## Cs2O8P2Th (I41/amd, no. 141)
HSE06 results
calculated band gap: 5.48 eV

## LaHPo (P-6m2)
HSE06 results
calculated band gap: 2.24 eV

## BrCr3I6Te (P3m1, no. 156)
HSE06 results
calculated band gap: 1.38 eV

## gillardite (Cl2Cu3H6NiO6)
HSE06 results
calculated band gap: 3.81 eV

## HfPtSe6Sn (Cm, no. 8), keeping the TiSnPtSe6 lattice
evGW@r²SCAN results
calculated band gap: 1.55 eV

## double perovskite strontium aluminum niobate
G0W0 with spin-orbit coupling results
calculated band gap: 5.07 eV

## F6NiSn2 (P-3, no. 147)
r²SCAN results
calculated band gap: 2.78 eV

## Bi2O7Si2 (P21/c, no. 14)
HSE06 results
calculated band gap: 5.05 eV

## MgZn2SeTe2 (P3m1), on the lattice of CdZn2SeTe2
HSE06 results
calculated band gap: 1.66 eV

## K4S5U (I4, no. 79)
HSE06 results
calculated band gap: 2.19 eV

## Mg3CdF8 (Cmmm), +3% biaxial strain in the (100) plane
HSE06@PBE results
calculated band gap: 6.89 eV

## Rh17S15 (Pm-3m, no. 221)
HSE06 results
calculated band gap: 0.00 eV
observed: band gap = 0 eV (a metal, no gap)

## MgZnSe2 (P-4m2)
HSE03 results
calculated band gap: 2.66 eV

## Ba2GaMoO6 (I4/mmm, no. 139)
HSE06 results
calculated band gap: 1.55 eV

## La(OH)Se (P21/m)
HSE06 results
calculated band gap: 3.29 eV

## Ga4Ir3Ru (Im-3m, no. 229)
HSE06 results
calculated band gap: 0.00 eV